Crystal & Space group & System & Theory & Remark & Result & experiment \\
\hline
hexagonal BN (0001)/Ir (111) interface & - & - & r2SCAN+rVV10 & this method missed its lab check & total (electronic + ionic) dielectric constant of the film's bulk phase along the interface normal 3.34; bulk ε∞ of the film material along the surface normal 2.77 & - \\
intermetallic Mg3IrAg & Cmcm & - & r2SCAN meta-GGA & - & DOS at the Fermi level 0.34 per eV per atom & - \\
Pt3Al & I4/mcm & - & r2SCAN meta-GGA & - & density of states at the Fermi level with spin-orbit coupling 0.51 per eV per atom; E_coh with spin-orbit coupling 5.46 eV atom⁻¹ & - \\
Co4(HPO2Cl)(H2PO2)3Cl4·4H2O & P1 & - & r2SCAN+U+rVV10 & - & E_f -1.17 eV atom⁻¹ & - \\
TiHfS3Se & Cm & - & r2SCAN+D3(BJ) & - & E_f -1.65 eV atom⁻¹ & - \\
SrCaO4 & C2 & - & r2SCAN meta-GGA & signs depend on the cell's orientation & piezoelectric coefficient d14 -0.2 pC/N; piezoelectric coefficient d16 -1.8 pC/N; piezoelectric coefficient d21 -0.4 pC/N; piezoelectric coefficient d22 -0.5 pC/N; piezoelectric coefficient d23 0.0 pC/N; piezoelectric coefficient d25 -0.2 pC/N & - \\
Zn2GeSe4 & I-42m & - & r2SCAN meta-GGA & - & valence-band hole effective mass within the ab plane 0.94 mₑ; hole effective mass along the c axis 0.84 mₑ & - \\
Ca3Ga3TaSi2O14 & P321 & - & HSEsol & - & shear modulus (isotropic average) 39.0 GPa; Young's modulus (isotropic average) 105 GPa; polycrystalline Poisson's ratio ν 0.348; C11 162 GPa; C12 79.4 GPa; C13 82.9 GPa & C11 = 156.4 GPa (296 K, at constant electric field), C12 = 74.6 GPa (296 K, at constant electric field), C13 = 85.5 GPa (impedance and pulse-echo) \\
indium aluminum arsenide (InAl2As3) & Cc & 600 K & r2SCAN+rVV10 & - & frequency below which phonons contribute 50% of κL in 100 nm grains 58 1/cm; frequency below which phonons contribute 90% of κL in 100 nm grains 153 1/cm & - \\
PbBaGeS4 & P2_1/m & - & r2SCAN + SOC & - & valence-band spin splitting 0.00 meV; valence-band spin-splitting constant 0.00 eV Å; conduction-band spin splitting 0.00 meV; spin-splitting coefficient αCB 0.00 eV Å & - \\
ZrTiPd2Cu2In2 & P-4m2 & - & r2SCAN meta-GGA & - & ρ × λ (worst axis) 19.4 ×10⁻¹⁶ Ω m² & - \\
Si2H7NS & Cc & under biaxial strain of +1.5% in the (001) plane & SCAN & - & electron effective mass m* 0.62 mₑ & - \\